DFT results

compound  space group  case  functional  remark  result  experimental value
BiSb3O9  P21/m  -  HSE06 hybrid DFT  -  computed minimum vertical gap between the valence and conduction bands 3.76 eV; computed band gap including spin-orbit coupling 3.62 eV; computed Eg^dir (with SOC) 3.66 eV  -
Zr5Al3S  P6_3/mcm, hexagonal  -  r2SCAN meta-GGA  -  Drude plasma energy ħΩ_p 2.36 eV; root-mean-square Fermi velocity 2.67 ×10⁵ m/s; product of electrical resistivity ρ and carrier mean free path λ 25.2 ×10⁻¹⁶ Ω m²; smallest principal plasma frequency 2.16 eV; ħω_p (max) 2.71 eV; product of resistivity and electron mean free path along the most favourable axis 18.5 ×10⁻¹⁶ Ω m²  -
CaBeAsF  P4/nmm, tetragonal  -  r2SCAN meta-GGA  -  D_calc 3.83 g/cm³; energy above the convex hull of competing phases -14 meV atom⁻¹; cohesive energy of the solid 4.49 eV atom⁻¹  -
CaIrO3-type Fe2O3  -  (011) face, O-terminated, with O and O beneath, from the bulk band edges  r2SCAN+U  -  surface ionization potential (IP) 7.0 eV  Fe2O3 (hematite (alpha, corundum type), R-3c): surface ionisation energy = 6.6 eV (film, photoelectron spectroscopy)
Ba2Zn  C2/m, monoclinic  -  r2SCAN meta-GGA  -  modulus of rigidity 5.5 GPa; modulus of elasticity 14.3 GPa; Poisson's ratio 0.30; D_calc 4.08 g/cm³; bulk modulus B 12.0 GPa; elastic anisotropy (universal index) 0.86  -
TiPtZn2  F-43m, cubic  -  r2SCAN meta-GGA  -  volume per atom 15 Å^3/atom  -
film of YAs on SiGe (001)  -  -  r2SCAN with HSE06 band edges  this method failed its lab check  Schottky barrier Φn 0.46 eV; Schottky barrier Φp 0.58 eV  -
Co3RuSb12  R-3, rhombohedral  -  r2SCAN meta-GGA  -  modulus of rigidity 52.2 GPa; modulus of elasticity 132 GPa; Poisson's ratio 0.26; D_calc 7.60 g/cm³; bulk modulus B 93.1 GPa; elastic anisotropy (universal index) 0.34  -
Al4SnS7  Pc, monoclinic  -  r2SCAN meta-GGA  without LO-TO splitting  highest Γ-point phonon frequency 520 cm-1  -
P6/mmm SrPd5(0001) on R-3c LaAlO3(0001)  -  -  r2SCAN+rVV10  this method failed a lab check: work of separation  work of interfacial separation 1.29 J/m^2  -
Li(H2SeO3)(HSeO3)  Pc, monoclinic  -  r2SCAN meta-GGA  -  elastic stiffness constant C44 31.0 GPa; elastic stiffness constant C55 18.2 GPa; elastic stiffness constant C66 18.3 GPa; elastic stiffness constant C15 2.6 GPa; elastic stiffness constant C25 3.9 GPa; elastic stiffness constant C35 0.0 GPa  -
Heusler Cu2TiAl  -  -  r2SCAN meta-GGA  -  plasma energy ħω_p 4.9 eV; rms Fermi velocity 0.55 ×10⁶ m/s; ħω_ln 17 meV; root-mean-square phonon energy ħω_2 weighted by electron–phonon coupling 21 meV; λ⟨ω²⟩ 130 meV²; phonon energy at which the cumulative electron-phonon coupling λ(ω) reaches half its total 14 meV  -
BaAg  Pnma, orthorhombic  (100) face, Ba-terminated, with Ag beneath  r2SCAN meta-GGA  -  isotropic part of the surface stress tensor (positive for tension) 0.7 N/m  -
SbF3  Ama2  -  optB86b-vdW  -  net magnetization 0.0 μB per atom  -
CrAsSe  P2_13, cubic  -  r2SCAN meta-GGA  -  E_hull 39 meV atom⁻¹; cohesive energy of the solid 3.48 eV atom⁻¹; D_calc 5.95 g/cm³  -
NbNi2Sn  Fm-3m  -  rMS-RPBEl  -  near-Fermi-level density of states (DOS, window half-width ≈ 0.2 eV) 0.522 states/eV per atom; mean Fermi speed 4.140 10⁵ m/s  -
BaRuO4  P2_1/c, monoclinic  (001) face, terminated by half a plane of O, with Ba beneath, from the bulk band edges  HSE06 hybrid DFT  -  E_vac − E_CBM 4.0 eV  -
Gd2Cu2Cd  P4/mbm  -  r2SCAN meta-GGA  -  main component Vzz of the EFG tensor at Gd 5.54 ×10²¹ V/m²; EFG asymmetry (Gd) 0.93; absolute value of the nuclear quadrupole coupling constant of gadolinium 170 MHz; Gd NQR frequency ν_NQR (highest line) 96.6 MHz; main component Vzz of the EFG tensor at Cu 4.19 ×10²¹ V/m²; EFG asymmetry (Cu) 0.39  -
Li2EuSiS4  I-42m, tetragonal  -  r2SCAN meta-GGA  -  absolute value of the nuclear quadrupole coupling constant of sulfur 17.2 MHz; S NQR frequency ν_NQR (highest line) 8.67 MHz  -
55.5SiO2–39.8ZnO–4.7B2O3 glass (mol%)  -  -  r2SCAN+rVV10  a learned potential made the glass  mean Born charge of B 2.22 e; mean Born charge of O -1.68 e; mean Born charge of Si 3.18 e; mean Born charge of Zn 2.00 e  -
Y2CuGa  Fm-3m, cubic  -  r2SCAN meta-GGA  -  Y–Cu nearest-neighbor distance 3.06 Å; Y–Ga nearest-neighbor distance 3.06 Å  -
CrPt6Bi  P4/mmm  -  DFT (PBEsol)  -  E_f -0.1 eV atom⁻¹  -
protoenstatite (MgSiO3)  -  for T = 300 K  r2SCAN meta-GGA  -  median velocity of phonons carrying heat along the best-conducting direction 3.5 km s⁻¹; τ_median of heat carriers along the axis of largest κ 2.4 ps  -
MnSnS3  Pnma, orthorhombic  -  r2SCAN+rVV10  -  density of states at the Fermi level 0.19 per eV per atom  -
KLu(SO4)2  R-3, rhombohedral  -  r2SCAN meta-GGA  -  density of states effective mass for electrons 0.51 m_e; conduction-band effective DOS at 300 K 9e+18 cm⁻³; energy separation to the next conduction band 0.60 eV; hole effective mass 6.2 m_e; density of states effective mass of holes 11 m_e; NV (300 K) 9.7e+20 cm⁻³  -
MgInAlSe4  I-4, tetragonal  -  r2SCAN+rVV10 and r2SCAN  -  dimensionless Fröhlich coupling strength for electrons 0.674; polaron binding energy for electrons 21 meV; e⁻ polaron eff. mass 0.26 m_e; effective LO phonon energy ħω_LO 31 meV  -
B2 NdHg (100) on cubic ZnGa2O4 (100)  -  -  r2SCAN+rVV10  -  shortest distance across the interface 2.21 Å  -
Sc3Co8Zn  R3m  -  r2SCAN meta-GGA  -  mean Bader basin volume V_Bader of Sc 10.5 Å^3; mean Bader basin volume V_Bader of Co 14.3 Å^3; mean Bader basin volume V_Bader of Zn 14.1 Å^3  -
PdTeI6  C2/m  -  r2SCAN+rVV10  -  volume per atom 39 Å^3/atom  -
ErCu(TeO3)2Br  P2_1/c, monoclinic  -  r2SCAN+U  -  TN (without 4f moments) 2.9 K; mean-field transition temperature TMF without 4f moments 15 K; Curie-Weiss temperature ΘCW (4f moments not included) -15 K  -
BaSrCa2Sb2O  I4mm  at 600 K  r2SCAN+rVV10  -  cubic anharmonic force as a percentage of the harmonic force at classical thermal displacements 22; percent 4-phonon contribution to τ⁻¹ of heat-carrying phonons 14; wave-like tunneling share of κL in percent 8  -
La6ZnGa  I4/mmm, tetragonal  -  r2SCAN meta-GGA  -  Fermi-level DOS projected onto La 5d orbitals (per eV per La atom) 0.65; Fermi-level DOS projected onto La 4f orbitals (per eV per La atom) 0.095; Fermi-level DOS projected onto Zn 3d orbitals (per eV per Zn atom) 0.008; Fermi-level DOS projected onto Ga 4s orbitals (per eV per Ga atom) 0.015; Fermi-level DOS projected onto Ga 4p orbitals (per eV per Ga atom) 0.54  -